DFT results

At the PBEsol level, hexagonal Mg3BN3 (compare: mixture) shows a volume in PBEsol of 12.40 Å³ per atom and a formation energy in PBEsol of -0.898 eV per atom. In experiments on it, the volume is 12.46 Å³/atom (diffraction).